DFT results

With r2SCAN+U, we obtain for Fe5O12Ti3 [P1] a crystal density of 4.88 g cm⁻³ and an energy above the convex hull of competing phases of 12 meV/atom. Calculations on HfPdRuSi2 [I-4m2] with GGA-PBEsol yield a c33 of 349.0 GPa, a c44 of 72.81 GPa, a Hill-averaged Poisson ratio of 0.311, a speed of sound (longitudinal, polycrystalline) of 5.716 km/s, a polycrystalline shear wave velocity of 2.991 km/s and a Debye temperature derived from elastic moduli of 403.1 K. Calculations on Li2CoO3 [Fddd] with r2SCAN+U yield a calculated direct band gap of 1.60 eV. With GGA-PBEsol, we obtain for CuLaSi [P63/mmc] a volume of 21 Å³ per atom. Measurements on it find a volume of 21.41 Å³/atom (diffraction).